Simulation summary

orthorhombic perovskite HfO₃Sr (#62), T = 300 K by r2SCAN => lattice thermal conductivity 4.5 W m⁻¹ K⁻¹, isotopically pure κ_ph 4.5 W m⁻¹ K⁻¹, lattice thermal conductivity of a polycrystal with 100 nm grains 3.5 W m⁻¹ K⁻¹, lattice contribution to the thermal diffusivity 1.8 mm²/s, isochoric volumetric heat capacity 2.49 MJ/(m³ K), anharmonic phonon line width in % of frequency (heat-capacity-weighted average) 2.7; vs experiment: thermal conductivity = 5.2 W/(m K) (at 300 K)
Sr3MnTi2O9 (P-3m1), at 300 K by r2SCAN+U => a-axis lattice thermal conductivity 7.8 W m⁻¹ K⁻¹, κ_L along b 7.8 W m⁻¹ K⁻¹, phonon thermal conductivity parallel to c 7.5 W m⁻¹ K⁻¹
Fe₂RbS₃ (#63), T = 300 K by r2SCAN => a-axis lattice thermal conductivity 0.59 W m⁻¹ K⁻¹, κ_L along b 0.40 W m⁻¹ K⁻¹, phonon thermal conductivity parallel to c 3.7 W m⁻¹ K⁻¹
WMoSe2S2 (P-3m1), at 300 K by r2SCAN+rVV10 => lattice thermal conductivity 59 W m⁻¹ K⁻¹, isotopically pure κ_ph 71 W m⁻¹ K⁻¹, lattice thermal conductivity of a polycrystal with 100 nm grains 21 W m⁻¹ K⁻¹, lattice contribution to the thermal diffusivity 31 mm²/s, isochoric volumetric heat capacity 1.89 MJ/(m³ K), anharmonic phonon line width in % of frequency (heat-capacity-weighted average) 0.22
AgCuSiTe₄Zn (#82), T = 300 K by r2SCAN+rVV10 => lattice thermal conductivity 2.8 W m⁻¹ K⁻¹, isotopically pure κ_ph 2.8 W m⁻¹ K⁻¹, lattice thermal conductivity of a polycrystal with 100 nm grains 1.6 W m⁻¹ K⁻¹, lattice contribution to the thermal diffusivity 2.0 mm²/s, isochoric volumetric heat capacity 1.42 MJ/(m³ K), anharmonic phonon line width in % of frequency (heat-capacity-weighted average) 2.0
BiK₃O₄ (#2), T = 300 K by r2SCAN => a-axis lattice thermal conductivity 1.2 W m⁻¹ K⁻¹, κ_L along b 1.2 W m⁻¹ K⁻¹, phonon thermal conductivity parallel to c 1.0 W m⁻¹ K⁻¹
Eu₂F₈Rb (#12), T = 300 K by r2SCAN (remark: metallic, and in good metals electrons carry most of the heat; the lattice part leaves out scattering by electrons, so may be too high) => lattice thermal conductivity 2.1 W m⁻¹ K⁻¹, isotopically pure κ_ph 2.1 W m⁻¹ K⁻¹, lattice thermal conductivity of a polycrystal with 100 nm grains 1.8 W m⁻¹ K⁻¹, lattice contribution to the thermal diffusivity 0.85 mm²/s, isochoric volumetric heat capacity 2.48 MJ/(m³ K), anharmonic phonon line width in % of frequency (heat-capacity-weighted average) 3.8
GeNiO₆Te (#163), T = 300 K by r2SCAN+U => lattice thermal conductivity 14 W m⁻¹ K⁻¹, isotopically pure κ_ph 15 W m⁻¹ K⁻¹, lattice thermal conductivity of a polycrystal with 100 nm grains 8.3 W m⁻¹ K⁻¹, lattice contribution to the thermal diffusivity 5.1 mm²/s, isochoric volumetric heat capacity 2.77 MJ/(m³ K), anharmonic phonon line width in % of frequency (heat-capacity-weighted average) 1.0
Ca2HfSnO6 (P21/c), at 300 K by r2SCAN => lattice thermal conductivity 5.9 W m⁻¹ K⁻¹, isotopically pure κ_ph 5.9 W m⁻¹ K⁻¹, lattice thermal conductivity of a polycrystal with 100 nm grains 4.0 W m⁻¹ K⁻¹, lattice contribution to the thermal diffusivity 2.3 mm²/s, isochoric volumetric heat capacity 2.62 MJ/(m³ K), anharmonic phonon line width in % of frequency (heat-capacity-weighted average) 2.0
Mn2CoGa (Imm2), at 300 K by r2SCAN (remark: metallic, and in good metals electrons carry most of the heat; the lattice part leaves out scattering by electrons, so may be too high) => lattice thermal conductivity 15 W m⁻¹ K⁻¹, isotopically pure κ_ph 15 W m⁻¹ K⁻¹, lattice thermal conductivity of a polycrystal with 100 nm grains 12 W m⁻¹ K⁻¹, lattice contribution to the thermal diffusivity 5.1 mm²/s, isochoric volumetric heat capacity 2.94 MJ/(m³ K), anharmonic phonon line width in % of frequency (heat-capacity-weighted average) 0.73
CF₂Sc₂ (#166), T = 600 K by r2SCAN+rVV10 => a-axis lattice thermal conductivity 13 W m⁻¹ K⁻¹, κ_L along b 13 W m⁻¹ K⁻¹, phonon thermal conductivity parallel to c 1.7 W m⁻¹ K⁻¹
chalcopyrite CuGaS₂ (#122), T = 300 K by r2SCAN => lattice thermal conductivity 11 W m⁻¹ K⁻¹, isotopically pure κ_ph 11 W m⁻¹ K⁻¹, lattice thermal conductivity of a polycrystal with 100 nm grains 4.2 W m⁻¹ K⁻¹, lattice contribution to the thermal diffusivity 5.6 mm²/s, isochoric volumetric heat capacity 2.00 MJ/(m³ K), anharmonic phonon line width in % of frequency (heat-capacity-weighted average) 2.8; vs experiment: thermal conductivity = 9.3 W/(m K) (295 K)
Cu₂MnSSnTe₃ (#8), T = 300 K by r2SCAN+rVV10 => lattice thermal conductivity 4.9 W m⁻¹ K⁻¹, isotopically pure κ_ph 4.9 W m⁻¹ K⁻¹, lattice thermal conductivity of a polycrystal with 100 nm grains 2.5 W m⁻¹ K⁻¹, lattice contribution to the thermal diffusivity 3.2 mm²/s, isochoric volumetric heat capacity 1.50 MJ/(m³ K), anharmonic phonon line width in % of frequency (heat-capacity-weighted average) 1.9
chalcopyrite AgGaSe₂, T = 300 K by r2SCAN => a-axis lattice thermal conductivity 0.86 W m⁻¹ K⁻¹, κ_L along b 0.86 W m⁻¹ K⁻¹, phonon thermal conductivity parallel to c 0.76 W m⁻¹ K⁻¹; vs experiment: thermal conductivity = 1.1 W/(m K) (single crystal, in the basal plane), thermal conductivity = 1 W/(m K) (single crystal, along c)
FeRh₂Se₄ (#12), T = 600 K by r2SCAN => a-axis lattice thermal conductivity 0.91 W m⁻¹ K⁻¹, κ_L along b 2.0 W m⁻¹ K⁻¹, phonon thermal conductivity parallel to c 1.7 W m⁻¹ K⁻¹
La3Gd5O12 (I212121), at 600 K by r2SCAN => lattice thermal conductivity 3.5 W m⁻¹ K⁻¹, isotopically pure κ_ph 3.5 W m⁻¹ K⁻¹, lattice thermal conductivity of a polycrystal with 100 nm grains 2.5 W m⁻¹ K⁻¹, lattice contribution to the thermal diffusivity 1.5 mm²/s, isochoric volumetric heat capacity 2.37 MJ/(m³ K), anharmonic phonon line width in % of frequency (heat-capacity-weighted average) 4.6
FFeO₃Te (#14), T = 300 K by r2SCAN+U => a-axis lattice thermal conductivity 5.0 W m⁻¹ K⁻¹, κ_L along b 4.1 W m⁻¹ K⁻¹, phonon thermal conductivity parallel to c 5.3 W m⁻¹ K⁻¹
NaScP2S6 (Fdd2), at 300 K by r2SCAN => lattice thermal conductivity 1.2 W m⁻¹ K⁻¹, isotopically pure κ_ph 1.2 W m⁻¹ K⁻¹, lattice thermal conductivity of a polycrystal with 100 nm grains 0.95 W m⁻¹ K⁻¹, lattice contribution to the thermal diffusivity 0.84 mm²/s, isochoric volumetric heat capacity 1.39 MJ/(m³ K), anharmonic phonon line width in % of frequency (heat-capacity-weighted average) 3.0
PdGaF6 (P-1), at 300 K by r2SCAN => lattice thermal conductivity 9.7 W m⁻¹ K⁻¹, isotopically pure κ_ph 9.7 W m⁻¹ K⁻¹, lattice thermal conductivity of a polycrystal with 100 nm grains 6.8 W m⁻¹ K⁻¹, lattice contribution to the thermal diffusivity 3.4 mm²/s, isochoric volumetric heat capacity 2.85 MJ/(m³ K), anharmonic phonon line width in % of frequency (heat-capacity-weighted average) 2.7
Ba₂CaP₂ (#14), T = 300 K by r2SCAN+rVV10 => a-axis lattice thermal conductivity 0.93 W m⁻¹ K⁻¹, κ_L along b 1.1 W m⁻¹ K⁻¹, phonon thermal conductivity parallel to c 1.1 W m⁻¹ K⁻¹
Cl₉Cs₅Nb₂S₄ (#71), T = 300 K by r2SCAN+rVV10 => a-axis lattice thermal conductivity 0.74 W m⁻¹ K⁻¹, κ_L along b 0.55 W m⁻¹ K⁻¹, phonon thermal conductivity parallel to c 0.68 W m⁻¹ K⁻¹
BiHf₂InNi₂ (#122), T = 600 K by r2SCAN => lattice thermal conductivity 6.2 W m⁻¹ K⁻¹, isotopically pure κ_ph 6.2 W m⁻¹ K⁻¹, lattice thermal conductivity of a polycrystal with 100 nm grains 4.2 W m⁻¹ K⁻¹, lattice contribution to the thermal diffusivity 2.9 mm²/s, isochoric volumetric heat capacity 2.12 MJ/(m³ K), anharmonic phonon line width in % of frequency (heat-capacity-weighted average) 1.5
BaO₆PtRu (#149), T = 600 K by r2SCAN (remark: metallic, and in good metals electrons carry most of the heat; the lattice part leaves out scattering by electrons, so may be too high) => a-axis lattice thermal conductivity 3.1 W m⁻¹ K⁻¹, κ_L along b 3.1 W m⁻¹ K⁻¹, phonon thermal conductivity parallel to c 1.3 W m⁻¹ K⁻¹
Bi₂BrDyO₄ (#123), T = 600 K by r2SCAN => lattice thermal conductivity 3.3 W m⁻¹ K⁻¹, isotopically pure κ_ph 3.3 W m⁻¹ K⁻¹, lattice thermal conductivity of a polycrystal with 100 nm grains 2.7 W m⁻¹ K⁻¹, lattice contribution to the thermal diffusivity 1.4 mm²/s, isochoric volumetric heat capacity 2.28 MJ/(m³ K), anharmonic phonon line width in % of frequency (heat-capacity-weighted average) 6.3